Calculated properties

| compound | space group | case | functional | remark | volume [Å³/atom] | experiment |
|---|---|---|---|---|---|---|
| DyPo | Fm-3m | - | r²SCAN+rVV10 | - | 30.8 | volume = 29.99 Å³/atom (diffraction) |
| Sr2In5Sn | I4mm | - | r2SCAN meta-GGA | - | 29.9 | - |
| SrMn$_{2}$Sb$_{2}$ | P$\bar{3}$m1, trigonal | +2% biaxial strain in the (0001) plane | DFT (PBEsol) | not the ground state | 25.5 | - |
| Ca$_{2}$Cu$_{3}$In$_{5}$ | Cmc2$_{1}$, orthorhombic | - | r2SCAN meta-GGA | - | 21.2 | - |
| RuO4 | C2/c | -1% biaxial strain in the (001) plane | rev-vdW-DF2 | - | 15.1 | - |
| Ba$_{5}$SnS$_{6}$ | C2/m, monoclinic | - | r²SCAN+rVV10 | - | 31.3 | - |
| Ni2ZnB | C2/m | - | r2SCAN meta-GGA | - | 9.9 | - |
| La$_{2}$MoO$_{6}$ | Ccce, orthorhombic | - | r2SCAN meta-GGA | - | 15.0 | La2MoO6 (I-42m): volume = 14.85 Å³/atom (diffraction) |